GGA-PBE run on cubic La3Mg in Pm-3m, No. 221 finished: volume = 33.7 Å³ per atom
r²SCAN run on tetragonal Li2HgSiO4 in I-42m, No. 121 finished: volume = 11.1 Å³ per atom
r²SCAN run on rhombohedral MgCd2MoO6 in R3, No. 146 finished: volume = 11.6 Å³ per atom
r2SCAN+rVV10 run on Tl2BiSbO4 in C2 finished: volume = 20.0 Å³ per atom
r²SCAN run on A15 Mo3Al in Pm-3n finished: volume = 15.1 Å³ per atom
r2SCAN+D4 run on monoclinic BiThO3(IO3) in Pc, No. 7 finished: volume = 15.2 Å³ per atom
r²SCAN run on cubic Sc2RhIr in Fm-3m, No. 225 finished: volume = 16.6 Å³ per atom
r²SCAN run on CrAsS in Pca21 finished: volume = 17.5 Å³ per atom
PET-OMAD-S (machine-learned potential) run on rock-salt HfC, under biaxial strain of +1% in the (001) plane finished: volume = 12.5 Å³ per atom
rev-vdW-DF2 run on tetragonal SnCd3Se2Te2 in P4mm, No. 99 finished: volume = 26.6 Å³ per atom
r2SCAN+D4 run on trigonal BiCmCl6 in P-3, No. 147 finished: volume = 24.9 Å³ per atom
PET-OMAD-S (machine-learned potential) run on cubic Zn4S3O in P-43m, No. 215 finished: volume = 17.1 Å³ per atom
optB88-vdW run on L12 ZrIr3 finished: volume = 15.8 Å³ per atom [measured: volume 15.33 Å³/atom (diffraction)]
r²SCAN run on TaSiC2 in P-4m2 finished: volume = 12.3 Å³ per atom
GGA-PBEsol run on TaAl2 in I4/mmm finished: volume = 16.4 Å³ per atom
PBE+D3(BJ) run on cubic KZnF3 finished: volume = 13.8 Å³ per atom [measured: volume 13.29 Å³/atom (diffraction)]
r²SCAN run on orthorhombic LaInO3 in Cmcm, No. 63 finished: volume = 13.8 Å³ per atom [measured: LaInO3 (Pnma): volume 13.97 Å³/atom (295 K, diffraction)]
r2SCAN+rVV10 run on AcCrHO2 in P42/mnm finished: volume = 12.3 Å³ per atom
PET-MAD-S 1.6 (machine-learned potential) run on B2 RuGa in Pm-3m, No. 221, under biaxial strain of +1% in the (110) plane finished: volume = 13.6 Å³ per atom [measured: unstrained RuGa (Pm-3m): volume 13.64 Å³/atom (diffraction)]
GGA-PBE run on hexagonal Ta2Fe3Co in P63/mmc, No. 194 finished: volume = 12.9 Å³ per atom
r2SCAN+rVV10 run on orthorhombic Zr5Os in Cmcm, No. 63 finished: volume = 21.7 Å³ per atom
GGA-PBEsol run on tetragonal ordered Hf0.5Zr0.5C in P4/mmm, No. 123, m/n superlattice, m = 1, n = 1 finished: volume = 12.5 Å³ per atom
LDA run on hexagonal HfMo3N4 in P-6m2, No. 187 finished: volume = 10.0 Å³ per atom
r²SCAN run on monoclinic Fe7NiN2 in C2/m, No. 12 finished: volume = 10.7 Å³ per atom
r²SCAN run on hexagonal Cs2Te in P-62m, No. 189 finished: volume = 53.4 Å³ per atom
GGA-PBEsol run on hexagonal Sr3TcN3 in P63/m, No. 176 finished: volume = 19.5 Å³ per atom
r²SCAN run on tetragonal LiCoGe in P4/nmm, No. 129 finished: volume = 14.6 Å³ per atom
PET-MAD-S 1.6 (machine-learned potential) run on Li2CN2 in I4/mmm finished: volume = 11.7 Å³ per atom [measured: volume 11.78 Å³/atom (diffraction)]
GGA-PBE run on IrAu in Pm-3m finished: volume = 16.1 Å³ per atom
r²SCAN run on orthorhombic Cs2Cd6As5 in Imm2, No. 44 finished: volume = 29.4 Å³ per atom
r2SCAN+U run on cubic NaAg2CoF6 in Fm-3m, No. 225 finished: volume = 12.5 Å³ per atom
PBE+D3(BJ) run on GaBNAs in P-6m2, -0.5% biaxial strain in the (0001) plane finished: volume = 15.5 Å³ per atom